r2SCAN meta-GGA gives CsRbTl2F4 (P2/m, #10) an electron density of states mass of 0.53 m_e, an effective density of conduction states at 300 K of 9.7e+18 per cm³, a distance to the next conduction band of 0.18 eV, a hole mass of 3.3 m_e, a hole density of states mass of 4.2 m_e and an effective density of valence states at 300 K of 2.1e+20 per cm³.
r2SCAN meta-GGA gives Ti5Fe4Pd (P4/mmm, #123) a field gradient Vzz (Pd) of -5.80 ×10²¹ V/m², a field gradient's asymmetry (Pd) of 0.00, a quadrupole coupling size (Pd) of 92.5 MHz and a highest NQR line (Pd) of 27.7 MHz.
r2SCAN with HSE06 band edges gives an O substitutional on P (O(P)) in calcium monophosphide (CaP) (P-62m, #189) (4h (1/3, 2/3, z) site with z = 0.2, growth conditions minimizing the defect formation energy) a formation energy with Fermi level in mid gap of 1.77 eV.
r2SCAN meta-GGA gives Ca2TeO5 (C2/c) an electrons per atom (filled shells, Te 5s) of 0.7, a band centre from the valence band top (filled shells, Te 5s) of -9.34 eV, an electrons per atom (filled shells, Te 5p) of 1.2, a band centre from the valence band top (filled shells, Te 5p) of -5.26 eV, an electrons per atom (filled shells, O 2p) of 5.2 and a band centre from the valence band top (filled shells, O 2p) of -2.26 eV.
r2SCAN+U gives Ca3NiTiO6 (R-3c) (at 300 K) a lattice thermal conductivity within one 100 nm grain (a) of 1.9 W/(m K), a lattice thermal conductivity within one 100 nm grain (b) of 1.9 W/(m K) and a lattice thermal conductivity within one 100 nm grain (c) of 2.9 W/(m K).
r2SCAN shifted to the HSE06 gap predicts that BaSrCaWO6 (F-43m, #216) has an onset of direct absorption at 10 per μm of 4.87 eV, a direct absorption at 589 nm of 0.00 per μm and an efficiency of an ideal solar cell 0.5 μm thick by direct absorption of 0.0 %.
r2SCAN meta-GGA gives SrLaIn2 (Pmmm) an energy of formation of -0.57 eV/atom.
r2SCAN with HSE06 band edges predicts that a missing F atom (v(F)) in rhombohedral yttrium oxyfluoride (R-3m, #166) (remark: further charges may be stable) has a transition level above valence band (+1/0) of 5.16 eV, a transition level below conduction band (+1/0) of 1.49 eV, a transition level above valence band (0/-1) of 5.67 eV and a transition level below conduction band (0/-1) of 0.98 eV.
AM05 predicts that ScNbCo4 (F-43m, #216) (+2% biaxial strain parallel to (110)) has a density of states within about 0.2 eV of the Fermi level of 1.344 states/eV per atom.
r2SCAN meta-GGA predicts that Sc6MgAg5 (Immm, #71) has an elastic constant (C44) of 45.1 GPa, an elastic constant (C55) of 19.2 GPa and an elastic constant (C66) of 49.7 GPa.
r2SCAN meta-GGA predicts that La2Rh2Pd4B (P4/mmm, #123) has a states at the Fermi level of 0.19 per eV per atom.
r2SCAN-L predicts that HfV2Rh9 (P-3m1, #164) (+0.8% biaxial strain parallel to (0001)) has a calculated band gap of 0.00 eV.
r2SCAN meta-GGA gives CaBiO3 (R3, #146) an elastic constant (C15) of -2.8 GPa.
PET-MAD-S 1.6 (machine-learned potential) gives rhombohedral barium bismuthate (R-3, #148) (+0.75% biaxial strain parallel to (11-20)) (remark: doubtful: the cells may differ in a second way, such as a distortion that only some of them made, so their differences needn't come from the stated change) an energy relative to the unstrained cell of 0.217 meV/atom.
r2SCAN + spin-orbit coupling predicts that free carriers (electrons) in Ca3Al2P4 (C2/c, #15) has a highest power factor over relaxation time (300 K) of 13 ×10¹⁰ W/(m K² s), a highest power factor over relaxation time (600 K) of 29 ×10¹⁰ W/(m K² s) and a highest power factor over relaxation time (900 K) of 41 ×10¹⁰ W/(m K² s).
r2SCAN meta-GGA predicts that alpha-calcium nitride has a mean phonon frequency (Ca) of 216 cm-1 and a mean phonon frequency (N) of 357 cm-1.
r2SCAN meta-GGA predicts that MnTi3Se6 (R-3, #148) has an elastic constant (C11) of 119 GPa, an elastic constant (C12) of 28.0 GPa, an elastic constant (C13) of 24.3 GPa, an elastic constant (C33) of 75.4 GPa, an elastic constant (C44) of 31.8 GPa and an elastic constant (C14) of -0.9 GPa.
r2SCAN+rVV10 with HSE06 band edges predicts that a Fe substitutional on Si (Fe(Si)) in SiSeS (P21/c, #14) has a transition level above valence band (+1/0) of 0.38 eV, a transition level below conduction band (+1/0) of 3.31 eV, a transition level above valence band (0/-1) of 1.25 eV, a transition level below conduction band (0/-1) of 2.44 eV, a transition level above valence band (-1/-2) of 3.15 eV and a transition level below conduction band (-1/-2) of 0.54 eV.
r2SCANh gives Y16MnGa15O48 (P-1, #2) an energy of formation of -3.02 eV/atom.
DFT (PBEsol) predicts that Ba5Sb2OTe (P4/mmm, #123) has a bulk modulus of 36 GPa.
r2SCAN meta-GGA predicts that SrNiPdP2 (I-4m2) has an energy of formation of -0.82 eV/atom.
r2SCAN+U predicts that PbFe2PaO8 (I-4m2) has a calculated band gap with spin-orbit coupling of 0.00 eV.
DD-r2SCANH with spin-orbit coupling predicts that YSc3O6 (Ia-3) has a calculated band gap of 6.44 eV.
r2SCAN meta-GGA predicts that amorphous Ca64Ti26La10 (remark: a learned potential made the glass; the alloy has partly unmixed; this method failed its lab check) has a total thermal conductivity (600 K) of 10.1 W/(m K).
r2SCAN+rVV10 gives amorphous Al2O3-La2O3 (32 mol% La2O3, balance Al2O3) (remark: a learned potential made the glass) a harmonic heat capacity (100 K) of 0.197 J/(g K), a harmonic heat capacity (150 K) of 0.302 J/(g K), a harmonic heat capacity (200 K) of 0.387 J/(g K), a harmonic heat capacity (250 K) of 0.455 J/(g K), a harmonic heat capacity (300 K) of 0.507 J/(g K) and a harmonic heat capacity (400 K) of 0.578 J/(g K).
r2SCAN+rVV10 gives BeCdSn2As4 (I-4, #82) an energy above hull of 22 meV/atom, a cohesive energy of 3.25 eV/atom, a density of 5.51 g/cm³ and a formation energy with spin-orbit coupling of -0.195 eV/atom.
r2SCAN+rVV10 predicts that tetragonal CsAuI3 perovskite (I4/mmm, #139) has a volume of 40.5 Å³/atom. Measurements on CsAuI3 (I4/mmm) find a volume of 41.49 Å³/atom (297 K, diffraction).
DFT (PBEsol) gives InAl3AsSb3 (Cm) (at 3 GPa) a lowest optical phonon at the zone centre (negative if imaginary) of 28.66 cm⁻¹.
r2SCAN+rVV10 predicts that C14H8Se2 (P21/c, #14) has a mean Bader basin volume (C) of 11.4 Å³, a mean Bader basin volume (H) of 7.0 Å³ and a mean Bader basin volume (Se) of 27.7 Å³.
r2SCAN+rVV10 with HSE06 band edges gives a S substitutional on As (S(As)) in Ca4As3 (Pbam, #55) (8i site at (0.16, 0.18, 0.23)) (remark: further charges may be stable) a transition level above valence band (+1/0) of 0.85 eV and a transition level below conduction band (+1/0) of 0.28 eV.
r2SCAN+rVV10 gives BaZr4S8 (R-3m, #166) a states at the Fermi level per eV per atom of its element (Ba 5d) of 0.15, a states at the Fermi level per eV per atom of its element (Zr 4d) of 0.87 and a states at the Fermi level per eV per atom of its element (S 3p) of 0.10.
PBEsol+DMFT predicts that FeCo4ZnGa2 (P4/mmm, #123) has a largest lasting moment of a d shell in the paramagnet of 2.536 μB and a largest instantaneous moment of a d shell of 2.753 μB.